First-principles data

## HfRhAl (space group P$\bar{6}$2m, hexagonal)
r2SCAN results
density of states at the Fermi level with spin-orbit coupling: 0.51 per eV per atom
cohesive energy E$_c$ including the spin-orbit interaction: 5.86 eV/atom

## PbV2(P2O7)2 (space group P-1)
r²SCAN+U results
Curie–Weiss temperature: 7.9 K

## Mg$_2$HgTe$_3$ (space group Cc, monoclinic), missing mercury atom
r²SCAN+rVV10 with HSE06 band edges results
remark: further charges may be stable
PL FWHM (300 K, electron capture, initial charge -1): 0.35 eV

## K$_3$FeF$_6$ (space group Fm$\bar{3}$m, cubic)
r²SCAN+U results
largest sphere-integrated spin magnetisation: 4.09 μ_B

## MgPbZnSe$_3$ (space group P3m1, trigonal)
MS2 results
computed lowest direct band-gap energy E$_{dir}$: 1.202 eV

## U$_2$RuC$_2$ (space group I4/mmm, tetragonal)
r2SCAN results
DOS at E$_F$: 0.43 per eV per atom

## Sr3Lu2O6 (space group I4/mmm), electrons
r²SCAN with spin–orbit coupling results
maximum PF/τ at room temperature: 5.8 ×10¹⁰ W/(m K² s)
maximum PF/τ at 600 K: 17 ×10¹⁰ W/(m K² s)
maximum PF/τ at 900 K: 28 ×10¹⁰ W/(m K² s)

## ScCrO$_2$Cl$_2$ (space group Pmm2, orthorhombic)
r²SCAN+U+rVV10 shifted to the HSE06 gap results
refractive index n$_a$ at 589 nm: 2.05
real part of the refractive index for E ∥ b at 589 nm: 1.96
index of refraction for c-polarized light (589 nm): 1.95

## ZnCN$_2$ (space group R3m, rhombohedral)
r²SCAN+rVV10 results
computed VBM–CBM gap: 3.01 eV
experimental value: ZnCN2 (I-42d): band gap 4.32 eV (indirect gap)

## K2Zr(BO3)2 (space group R-3m), B vacancy
HSE06 results
charge-state transition level (2+/1+) referenced to the VBM: 0.52 eV
charge-state transition level (2+/1+) under the CBM: 4.78 eV
charge-state transition level (1+/1-) referenced to the VBM: 2.03 eV
charge-state transition level (1+/1-) under the CBM: 3.27 eV
charge-state transition level (1-/3-) referenced to the VBM: 2.56 eV
charge-state transition level (1-/3-) under the CBM: 2.74 eV

## junction between Sr0.5Ba0.5TiO3 and SrTiO3, pseudomorphic on Sr0.5Ba0.5TiO3(001)
a dielectric-dependent hybrid with spin–orbit coupling results
remark: this method failed a lab check: barrier for electrons
CBM of SrTiO3 relative to Sr0.5Ba0.5TiO3: 0.095 eV

## LaNiCuGaSn (space group P4/nmm, tetragonal)
r2SCAN results
width of the hyperbolic region: 0.00 eV
average interband ε₂ between 800 and 2500 nm: 31